Simulation summary

- LaZr2Pd9 in P4/mmm: r²SCAN electron phonon coupling lambda 0.06, three lowest branches share of lambda 13 %, superconducting temperature 0.00 K, superconducting temperature anisotropic 0.00 K, Sommerfeld coefficient with phonon enhancement 3.5 mJ/(K² mol of formula units), states of both spins at Fermi level 0.12 per eV per atom
- YbMgGa4 in P-6m2: PBEsol + spin-orbit coupling electron phonon coupling lambda 0.17, three lowest branches share of lambda 31 %, superconducting temperature 0.00 K, superconducting temperature anisotropic 0.00 K, Sommerfeld coefficient with phonon enhancement 5.6 mJ/(K² mol of formula units), states of both spins at Fermi level 0.34 per eV per atom
- YSc4O in Cmcm: r²SCAN electron phonon coupling lambda 0.45, three lowest branches share of lambda 21 %, superconducting temperature 0.63 K, superconducting temperature anisotropic 0.90 K, superconducting temperature by McMillan's formula 0.74 K, superconducting temperature by Allen and Dynes formula 0.75 K
- MnFe5Al6 in Cmmm: GGA-PBEsol electron phonon coupling lambda (carriers by spin, minority) 0.47, transport electron phonon coupling (carriers by spin, minority) 0.43
- BaIrGe3 in I4mm: r²SCAN electron phonon coupling lambda 0.39, three lowest branches share of lambda 28 %, superconducting temperature 0.23 K, superconducting temperature anisotropic 0.24 K, superconducting temperature by McMillan's formula 0.26 K, superconducting temperature by Allen and Dynes formula 0.26 K
- PrRh3B2 in P6/mmm: r²SCAN electron phonon coupling lambda 0.83, three lowest branches share of lambda 42 %, superconducting temperature without 4f moments 6.5 K, superconducting temperature anisotropic without 4f moments 8.0 K, superconducting temperature by McMillan's formula without 4f moments 7.1 K, superconducting temperature by Allen and Dynes formula without 4f moments 7.4 K
- Bi2InSe4 in R-3m: PBEsol + spin-orbit coupling electron phonon coupling lambda 2.56, three lowest branches share of lambda 23 %, superconducting temperature 17 K, superconducting temperature anisotropic 17 K, superconducting temperature by McMillan's formula 13 K, superconducting temperature by Allen and Dynes formula 16 K
- Th in Fm-3m: PBEsol + spin-orbit coupling electron phonon coupling lambda 0.48, superconducting temperature 0.58 K, superconducting temperature anisotropic 0.63 K, superconducting temperature by McMillan's formula 0.64 K, superconducting temperature by Allen and Dynes formula 0.65 K, superconducting gap 0.088 meV [lab value: superconducting temperature 1.37 K]
- Nb3B3C in Cmcm: r²SCAN electron phonon coupling lambda 0.54, three lowest branches share of lambda 42 %, superconducting temperature 2.7 K, superconducting temperature anisotropic 7.2 K, superconducting temperature by McMillan's formula 3.2 K, superconducting temperature by Allen and Dynes formula 3.3 K
- YNiC2 in Amm2: r²SCAN electron phonon coupling lambda 0.52, three lowest branches share of lambda 47 %, superconducting temperature 2.1 K, superconducting temperature anisotropic 2.1 K, superconducting temperature by McMillan's formula 2.6 K, superconducting temperature by Allen and Dynes formula 2.7 K